Simulation summary

With HSE06, we obtain for Mg14ZnNiO16 (space group P4/mmm) a high-frequency dielectric constant ε$_{∞}$ of 3.17, an index of refraction of 1.78, a Δn of 0.015, an optical reflectivity at photon energies below E$_{g}$ of 0.079 and a clamped-ion polarisability of 29.8 Å³ per formula unit. Calculations on orthorhombic Ca$_{3}$Rh (space group No. 62) with r²SCAN yield a compression modulus of 32 GPa. Calculations on a native O interstitial (O$_{\mathrm{i}}$) in triclinic Ag$_{2}$W$_{2}$O$_{7}$ (space group No. 2) with HSE06 yield a (+/2+) double donor level above the valence band of 0.05 eV, a (+/2+) double donor level below the conduction band of 2.80 eV, a (0/+) donor level above the valence band of 0.33 eV, a donor ionization energy (0/+) of 2.52 eV, an acceptor ionization energy (-/0) of 0.99 eV and a (-/0) acceptor level below the conduction band of 1.86 eV. Calculations on orthorhombic La$_{3}$Al$_{4}$ (space group No. 71) with HSE06 yield a theoretical band-gap energy of 0.0 eV. With r²SCAN, we obtain for the (031) surface of orthorhombic ZrFeCo (space group No. 74) an E$_{vac}$ − E$_{F}$ of 3.8 eV. With r²SCAN, we obtain for orthorhombic K$_{2}$Ag$_{2}$GeS$_{4}$ (space group No. 70) a K/G of 2.17, a longitudinal sound velocity v$_{L}$ of 3.31 km s⁻¹, a transverse sound velocity of 1.77 km s⁻¹, a mean acoustic wave velocity of 1.98 km s⁻¹, a Θ$_{D}$ of 201 K and a minimal lattice thermal conductivity (k$_{min}$) of 0.45 W/m·K. With r2SCAN+rVV10 with dielectric-dependent hybrid r2SCAN band edges, we obtain for orthorhombic SrZrO$_{3}$(010) deposited on cubic Ge(100) (remark: this method missed its lab check) a band offset VBM(SrZrO$_{3}$) − VBM(Ge) of -3.88 eV and a band offset CBM(SrZrO$_{3}$) − CBM(Ge) of 1.81 eV. Calculations on orthorhombic HfCoGe (space group No. 62) (-2.4% biaxial strain in the (001) plane) with MACE-MPA-0 (machine-learned potential) yield a strain energy per atom of 12.85 meV atom⁻¹ and an average in-plane stress (tensile positive) of -5.336 GPa. With r2SCAN+U, we obtain for monoclinic GeVF$_{5}$ (space group No. 15) a heat of formation of -2.7 eV atom⁻¹. Calculations on α-In$_{2}$Se$_{3}$ monolayer (tetrahedral In down) on a Cr(110) electrode with r2SCAN+rVV10 with HSE06 band edges (remark: the sheet didn't stay whole; this method failed a lab check: a barrier's change between two contacts, against spectra) yield an electron injection barrier of 0.651 eV and a hole injection barrier of 0.886 eV. With HSE06, we obtain for Ra2HfO4 (space group Pbam) a theoretical lowest direct bandgap of 4.21 eV, a density of 9.24 g/cm^3 and a decomposition energy (negative if stable) of 177 meV atom⁻¹. With r²SCAN, we obtain for trigonal TlPt$_{2}$S$_{3}$ (space group No. 164) a K/G of 1.72, a longitudinal sound velocity v$_{L}$ of 2.71 km s⁻¹, a transverse sound velocity of 1.55 km s⁻¹, a mean acoustic wave velocity of 1.72 km s⁻¹, a Θ$_{D}$ of 182 K and a minimal lattice thermal conductivity (k$_{min}$) of 0.41 W/m·K. Calculations on monoclinic GaAl$_{3}$N$_{3}$As (space group No. 6) with LDA yield a cell volume per atom of 13 A^3/atom. With r²SCAN, we obtain for rhombohedral VRh$_{4}$Zn$_{3}$ (space group No. 166) a ħω_p of 3.13 eV, an rms electron group velocity at E$_{F}$ of 3.49 ×10⁵ m/s, an electrical resistivity times electron MFP of 18.4 ×10⁻¹⁶ Ω m², an ω$_{p}$,min of 2.57 eV, a maximum Drude plasma frequency of 3.38 eV and a best-axis ρλ of 15.9 ×10⁻¹⁶ Ω m². With r²SCAN, we obtain for Ti2PdPtCu2Al2 (space group P-4m2) a Fermi-level DOS including spin-orbit effects of 0.43 per eV per atom. Calculations on BaPt2In2 (space group P4/nmm) with r²SCAN yield a ⟨V$_{Bader}$⟩(Ba) of 26.0 Å³, a ⟨V$_{Bader}$⟩(Pt) of 28.1 Å³ and a ⟨V$_{Bader}$⟩(In) of 20.3 Å³. Calculations on the (10-1) surface of X2-Sc2SiO5 (space group C2/c) with DD-RSH-CAM, as a correction to r2SCAN+rVV10 yield a surface ionization energy (IE) calculated with the DD-RSH-CAM hybrid functional of 9.80 eV and a surface EA (DD-RSH-CAM) of 1.42 eV. Calculations on the (301) surface of K2Pb2O3 (space group I213) with r2SCAN+rVV10 (remark: may be polar) yield an E$_{surf}$ of 0.7 J m⁻². Calculations on SrNi2V2O8 (space group I41cd) with r2SCAN+U yield a root-mean-square displacement of Sr along one axis at 0 K of 0.046 Å, a root-mean-square displacement of Ni along one axis at 0 K of 0.040 Å, a root-mean-square displacement of V along one axis at 0 K of 0.037 Å and a root-mean-square displacement of O along one axis at 0 K of 0.058 Å. Calculations on orthorhombic BaBe$_{2}$(BO$_{3}$)$_{2}$ (space group No. 70) (at 300 K) with r²SCAN yield a lattice thermal conductivity of 4.3 W/m·K, an isotopically pure lattice thermal conductivity of 4.3 W/m·K, a κ$_{lat}$ (grain size 100 nm) of 3.6 W/m·K, a thermal diffusivity α (lattice only) of 2.0 mm²/s, a volumetric heat capacity at constant volume of 2.19 MJ/(m³ K) and a specific-heat-weighted anharmonic phonon linewidth in percent of frequency of 2.2. Calculations on tetragonal YIn$_{2}$Sn (space group No. 123) with r²SCAN yield a tin electric field gradient (V$_{zz}$) of 21.3 ×10²¹ V/m² and an asymmetry parameter of the electric field gradient at Sn of 0.00. With r2SCAN+D4, we obtain for 8H-ZnS (space group P63mc) (at 12 GPa) a cell volume per atom of 17 A^3/atom. In the lab, ZnS (8-layer polytype, P63mc) at ambient pressure shows a volume of 19.71 Å³/atom (diffraction). Calculations on cubic LiZrPtGa (space group No. 216) with SCAN+rVV10 yield an electron effective mass m* of 2.01 m₀. Calculations on tetragonal Y$_{2}$Cu$_{3}$Zn$_{5}$ (space group No. 115) with r²SCAN yield a real part of the relative permittivity at 633 nm of -14 and an Im(ε) at 633 nm of 8.1. With r²SCAN, we obtain for orthorhombic MoCoSi (space group No. 63) a shear modulus G of 170 GPa and a Young modulus of 425 GPa. With r²SCAN, we obtain for orthorhombic CdInSiO$_{4}$F (space group No. 19) (no spin) a cell volume per atom of 12 A^3/atom. With HSE06, we obtain for the (010) surface of Ca4PBr5 (space group C2/m) (4.2 Å film) a theoretical band-gap energy of 2.5 eV. With r2SCAN+rVV10, we obtain for triclinic AsTeS$_{2}$ (space group No. 1) an elastic constant C$_{45}$ of 1.0 GPa, an elastic constant C$_{46}$ of 1.6 GPa and an elastic constant C$_{56}$ of 2.3 GPa. Calculations on TiAl on ZnSe(110) with r2SCAN with HSE06 band edges (remark: this method failed a lab check: a barrier's change between two contacts on one III–V crystal; this method failed a lab check: a barrier's change between two nitrides or other such compounds on Si or Ge) yield an electron injection barrier of 0.672 eV and a hole injection barrier of 1.62 eV. With r²SCAN, we obtain for rhombohedral Y$_{8}$P$_{3}$NS$_{4}$ (space group No. 166) a width of the hyperbolic region of 0.00 eV and an average interband ε₂ between 800 and 2500 nm of 7.9. With PET-MAD-S 1.6 (machine-learned potential), we obtain for Sn4PSe3 (space group I4/mmm) a C44 of 18.94 GPa, a VRH Poisson's ratio of 0.288, a polycrystalline longitudinal sound velocity of 3.978 km s⁻¹, a S-wave velocity of the polycrystalline material of 2.171 km s⁻¹ and a Debye characteristic temperature from elastic data of 244.1 K. Calculations on the (110) surface of cubic TaZn$_{3}$ (space group No. 221) with r²SCAN yield an E$_{vac}$ − E$_{F}$ of 4.2 eV.